First-principles data

Al3YCaO7 (#35)
functional: DFT (r2SCAN)
V_zz at the Ca nucleus: -3.67 ×10²¹ V/m²
η_Q(Ca): 0.38
unsigned quadrupole coupling constant (QCC) of Ca: 3.62 MHz
highest nuclear quadrupole resonance frequency of calcium: 0.764 MHz
V_zz at the Y nucleus: -12.1 ×10²¹ V/m²
η_Q(Y): 0.21

glaserite-type V2LuK3O8
functional: DFT (r2SCAN)
V_zz at the Lu nucleus: -5.17 ×10²¹ V/m²
η_Q(Lu): 0.00
unsigned quadrupole coupling constant (QCC) of Lu: 436 MHz
highest nuclear quadrupole resonance frequency of lutetium: 93.4 MHz
V_zz at the V nucleus: -2.75 ×10²¹ V/m²
η_Q(V): 0.00

tau-Co21Hf2B6
functional: DFT (r2SCAN)
maximum local magnetic moment: 2.13 μ_B
spontaneous magnetization: 1.10 T
absolute DOS spin polarization at E_F: 61 %
ferromagnetic stabilization energy relative to the lowest competing magnetic order: 20 meV per magnetic atom

C4O2Se4 (#14)
functional: HSE06+D3
unit-cell parameter a: 4.194 Å
lattice parameter b: 12.20 Å
c-axis lattice parameter: 8.034 Å
ρ_calc: 3.218 g/cc
mean nearest-neighbour distance: 1.500 Å
β angle of the conventional unit cell: 96.03 °

BaO(100)/V2Se9(110)
functional: r²SCAN+rVV10
work per unit area to separate the interface into two free surfaces: 0.38 J/m2
smallest cross-interface atomic separation: 3.35 Å
interface dipole potential: -1.80 eV

Nd2O2Se(01-11)/Ca2Sn(001)
functional: r²SCAN+rVV10
work per unit area to separate the interface into two free surfaces: 0.765 J/m2
smallest cross-interface atomic separation: 2.21 Å
interface dipole potential: 0.265 eV

Ti2C(100)/MgO(100)
functional: r²SCAN+rVV10
smallest cross-interface atomic separation: 2.14 Å
interface dipole potential: 2.54 eV

MnBi4Te7 (#12)
functional: r²SCAN+rVV10 shifted to the HSE06 gap
n_b(589 nm): 5.88
refractive index at 589 nm nearly parallel to a*: 5.48
RI at 589 nm (4° from the c axis): 5.56

Bi2Al4O9(001)/SrO(100)
functional: r²SCAN+rVV10
work per unit area to separate the interface into two free surfaces: 0.514 J/m2
smallest cross-interface atomic separation: 2.32 Å
interface dipole potential: 1.10 eV

IrCu3Cs2F12 (#166)
functional: DFT (r2SCAN)
magnitude of m_s(Cu) with SOC: 0.76 μ_B

Y2Ti2O5S2 (I4/mmm)
functional: hybrid DFT (HSE06)
theoretical minimum direct energy gap: 1.98 eV
theoretical fundamental gap including spin–orbit effects: 1.93 eV
measured: band gap = 1.9 eV, band gap = 1.9 eV (Ruddlesden-Popper type layered perovskite, tetragonal, powder, UV-vis diffuse reflectance spectroscopy)

antifluorite Ca2Si
functional: DFT (r2SCAN)
one-dimensional r.m.s. amplitude of vibration of calcium atoms at 0 K: 0.055 Å
one-dimensional r.m.s. amplitude of vibration of silicon atoms at 0 K: 0.056 Å

CsMnC3N3 (#225)
functional: DFT (r2SCAN)
E_f: -0.24 eV/atom

ordered Hf1.5Zr0.5C (#166), (0001) facet
functional: DFT (r2SCAN)
surface energy per unit area: 1.79 J/m2

glassy As45Ge15Se40
functional: r²SCAN with HSE06's shift
remark: a learned potential made the glass
refractive index at 1550 nm: 3.067

Ag3Cl8 (#12)
functional: r²SCAN+rVV10
Ag 4d projected DOS at the Fermi level (states/eV per Ag atom): 0.13
Cl 3p projected DOS at the Fermi level (states/eV per Cl atom): 0.098

Sn2HfY2Pb6Te13 (#2)
functional: hybrid DFT (HSE06)
theoretical minimum direct energy gap: 1.42 eV

Ca2PdPt4Ge3 (P-4m2)
functional: DFT (r2SCAN)
electronic density of states at the Fermi level N(E_F): 0.43 per eV per atom

hexagonal Ga2S3 (#169), Ga_S defect, Wyckoff position 6a (0.0, 0.35, 0.87)
functional: hybrid DFT (HSE06)
remark: further charges may be stable
E(2+/3+) - E_VBM: 1.03 eV
E_CBM - E(2+/3+): 1.90 eV
E(1+/2+) - E_VBM: 1.19 eV
E_CBM - E(1+/2+): 1.74 eV
E(1-/1+) - E_VBM: 1.56 eV
E_CBM - E(1-/1+): 1.37 eV

hcp Co (P63/mmc), spins up-down-up-down
functional: DFT-LDA
near-Fermi-level density of states (DOS, window half-width ≈ 0.4 eV): 2.477 states/eV per atom
maximum local spin moment: 0.000 μ_B
total energy relative to the calculation initialised with parallel magnetic moments: 107.9 meV per Co atom
measured: Co (P63/mmc): ordered moment = 1.71 μB (powder, for Co)

K2HfO6H6 (#148)
functional: r²SCAN+rVV10
shortest O–H bond length: 0.99 Å
shortest Hf–O bond length: 2.08 Å
shortest K–O bond length: 2.73 Å

ZnCd2As6 (#22), temperature: 300
functional: r²SCAN+rVV10
lattice thermal conductivity κ_L in the c direction at room temperature from the phonon BTE with the r2SCAN functional: 3.13 W/m·K

CaBiO3 (R3), holes
functional: HSE06 + spin-orbit coupling
(PF/τ)_max (300 K): 14 ×10¹⁰ W/(m K² s)
(PF/τ)_max (600 K): 22 ×10¹⁰ W/(m K² s)
(PF/τ)_max (900 K): 23 ×10¹⁰ W/(m K² s)

C4H10N8NiS2 (C2/c)
functional: r²SCAN+rVV10 shifted to the HSE06 gap
n(0): 1.87
electronic dielectric constant: 3.52
refractive index at 589 nm: 1.92
birefringence Δn at long wavelengths: 0.430
double refraction for 589 nm light: 0.472
constringence: 29

SrTi(PO4)2 (C2/c), neutral Ti vacancy, Ti-rich
functional: DFT (r2SCAN)
formation energy E_f: 16.60 eV

Ca3Si2 (P4/mbm)
functional: DFT (r2SCAN)
modulus of rigidity: 33.3 GPa
E-modulus: 80.1 GPa
Poisson ratio: 0.20
ρ_calc: 2.23 g/cc
bulk modulus under hydrostatic loading: 44.6 GPa
A^U: 0.26

Ga5AlN5As (P3m1)
functional: PET-MAD-S 1.6 (machine-learned potential)
E_f: -0.53 eV/atom

Mo2Ta6Ti (#12)
functional: DFT (r2SCAN)
E_f: -0.08 eV/atom

melt-quenched amorphous B9Co20Fe54P17
functional: DFT (r2SCAN)
remark: a learned potential made the glass; this method failed its lab check
lattice thermal conductivity at room temperature: 0.83 W/m·K

CeLa3Tl4S8 (#166)
functional: r²SCAN+rVV10
electron DOS effective mass: 5.3 m_0
300 K effective density of conduction-band states N_C: 3e+20 cm⁻³
ΔE to next CB (same spin): 0.01 eV
energy separation to the opposite-spin conduction band minimum: 0.31 eV
m_dh*: 16 m_0
hole effective density of states (Nv) at room temperature: 1.5e+21 cm⁻³

La2Ni3ZnGa4 (P-4m2)
functional: DFT (r2SCAN)
ε_2^inter(3 eV): 12
ε_2^inter(5 eV): 7.3

La2BiO2(103) on CuAlTe2(110)
functional: r²SCAN+rVV10 with HSE06 band edges
remark: this method failed a lab check: a barrier's change between two metals on one substrate
n-type Schottky barrier: 1.47 eV
p-type Schottky barrier: 0.64 eV